crystal  space group  system  expt.  functional  remark  result
YMg2Rh3  P-3m1  -  -  r2SCAN  -  theoretical band gap 0.00 eV
Cs2Mo3O9(TeO3)  P6_3  -  -  r2SCAN  without LO-TO splitting  highest Γ-point phonon frequency 944 cm^-1
niobium oxynitride  I4_1md  -  -  r2SCAN  -  clamped-ion permittivity ε_∞ computed with the r2SCAN functional 7.98
rock-salt tantalum carbide  Fm-3m  at 16 GPa  TaC (rock salt, Fm-3m) at ambient pressure: electron–phonon coupling constant = 0.65 (powder, by McMillan's formula, specific heat and Tc with McMillan formula)  r2SCAN  -  electron-phonon mass enhancement parameter λ 0.833; electron mean free path at 300 K 4.595 nm
Heusler ScPd2Sn  Fm-3m  -  -  PBEsol  -  bulk elastic modulus 142 GPa
ringwoodite (magnesium orthosilicate)  -  -  volume = 9.36 Å³/atom (diffraction)  rigid-ion Morse (force field)  -  mean atomic volume 9.7 Å³/atom
protactinium pentoxide  R-3m  -  -  r2SCAN  -  enthalpy of formation -3.85 eV per atom
Ag2TaNbO6  P21  -  -  at 0 K, r²SCAN  -  largest clamped electro-optic coefficient 95.32 pm/V; clamped n³r along the optimal direction 1417.6 pm/V; highest ratio of constant-strain n³r to relative permittivity along the field 10.00 pm/V
K2CoO3  Cm  -  -  r²SCAN+rVV10  -  max. atomic moment 2.74 Bohr magnetons; μ_0M 0.00 T; energy advantage of parallel spin alignment over the best alternative arrangement -320.8 meV per magnetic atom
cadmium sulfide  P6_3mc  -  CdS (hexagonal, P63mc): electronic permittivity = 5.3 (298 K); CdS (phase not stated): refractive index = 2.5 (average over directions)  r2SCAN  -  softest optical mode frequency at q = 0 (negative if unstable) 20.04 cm^-1; mean electronic dielectric constant ε_∞ 5.479; directionally averaged long-wavelength refractive index 2.341
AuCuSn2  -  (010) film, about 11 Å thick ({0001} on the underlying hexagonal axes), with Pb for the outermost Sn  -  PBE  -  theoretical band gap 0.00 eV
Mo2IrCu  Pmm2  -  -  PET-OMat-S (machine-learned potential)  -  softest optical mode frequency at q = 0 (negative if unstable) 103.3 cm^-1
LiPdP  P-3m1  -  -  r2SCAN  -  theoretical band gap 0.00 eV
NaAgF4  I4/mcm  -  density = 4.23 g/cm³ (KBrF4 type, powder, X-ray density)  r2SCAN  -  calculated density 4.35 g/cm³; formation energy ΔE_cp relative to the most competing phases -87 meV/atom; cohesive energy (E_coh) 3.13 eV per atom
half-Heusler YNiBi  F-43m  -  -  r²SCAN with spin-orbit coupling  -  r²SCAN single-axis weight of the spin polarisation at the bottom of the conduction band 50 %; r2SCAN spin splitting at the conduction band minimum 28 meV; r²SCAN spin-splitting energy ΔE at the VBM 0.000 meV; spin-orbit split-off energy Δ_SO (r2SCAN) 0.463 eV; Rashba parameter at the conduction band minimum (r2SCAN) 0.47 eV Å
Mn6OF11  Amm2  -  -  r²SCAN+U  -  calculated density 4.00 g/cm³; formation energy ΔE_cp relative to the most competing phases 28 meV/atom
B2 TiRu  -  at 9 GPa  TiRu (Pm-3m) at ambient pressure: volume = 14.47 Å³/atom (diffraction)  PBEsol  -  mean atomic volume 13.6 Å³/atom
CTGS (CTGS)  -  -  -  r2SCAN  -  theoretical direct gap E_g^dir 4.85 eV
C49 zirconium disilicide  -  -  formation enthalpy = -159.5 kJ/mol (orthorhombic)  r2SCAN  -  enthalpy of formation -0.66 eV per atom
O3-lithium cobalt oxide  -  -  volume = 8.06 Å³/atom (diffraction)  WC  -  mean atomic volume 8.1 Å³/atom
LiBPbO4  I-4  -  -  PBEsol  -  directionally averaged long-wavelength refractive index 2.151
potassium tantalate  Pm-3m  -4.5% uniaxial strain along [111]  -  PBE  doubtful  softest optical mode frequency at q = 0 (negative if unstable) 38.20 cm^-1
Zr3TiC4  Pm-3m  -  -  PBEsol  -  DOS near E_F (about ±0.4 eV) 0.166 states/eV per atom; Hill-averaged shear modulus G_H 171.1 GPa; VRH Young's modulus 414.2 GPa; Γ-point frequency of the computational cell's topmost phonon branch 571.6 cm^-1; ΔE_mix vs. Fm-3m ZrC and Fm-3m TiC 69.06 meV/atom; Hill-averaged Poisson ratio 0.211
Ti2NbTaN4  Cmmm  -  -  PET-MAD-S 1.6 (machine-learned potential)  -  enthalpy of formation -1.55 eV per atom
AgCo2CrSe4  C2/m  -  -  r2SCAN  -  max. atomic moment 2.90 Bohr magnetons; μ_0M 0.00 T; energy advantage of parallel spin alignment over the best alternative arrangement -72 meV per magnetic atom
wurtzite gallium arsenide  P6_3mc  -  GaAs (F-43m): thermal conductivity = 0.48 W/(cm K) (rounded guide value), thermal conductivity = 0.455 W/(cm K), or 45.5 W/(m K), thermal conductivity = 0.46 W/(cm K) (300 K)  PBEsol  -  softest optical mode frequency at q = 0 (negative if unstable) 56.12 cm^-1; directionally averaged lattice thermal conductivity κ_L at 300 K 32.45 W m⁻¹ K⁻¹; κ_ph(300 K) perpendicular to the c axis 32.63 W m⁻¹ K⁻¹; phonon thermal conductivity along the c-axis at 300 K 32.08 W m⁻¹ K⁻¹; direction-averaged lattice contribution to the thermal conductivity at 300 K with every element isotopically pure 33.02 W m⁻¹ K⁻¹
Na5SnTe  P6_3/mmc  -  -  r2SCAN  -  magnetic moment 0.00 Bohr magnetons per atom
Nb4C2N  P2/c  -  -  r2SCAN  -  calculated density 7.82 g/cm³; formation energy ΔE_cp relative to the most competing phases 45 meV/atom; cohesive energy (E_coh) 7.35 eV per atom; density of states at the Fermi level 0.41 per eV per atom
wurtzite magnesium selenide  P6_3mc  -  -  PBEsol  -  Hill-averaged shear modulus G_H 14.47 GPa; VRH Young's modulus 39.42 GPa; energy relative to the rock-salt phase 44.89 meV/atom; Hill-averaged Poisson ratio 0.362; longitudinal acoustic velocity (polycrystalline average) 4.518 km s⁻¹
KMo4O3N3  P-4m2  -  -  PBE  -  mean atomic volume 12.2 Å³/atom
CaIr3BeB  P-6m2  -  -  linear response in PBEsol  -  λ_ep 0.39
Co3InPbSn  P6/mmm  -  -  r2SCAN  -  magnetic moment 0.00 Bohr magnetons per atom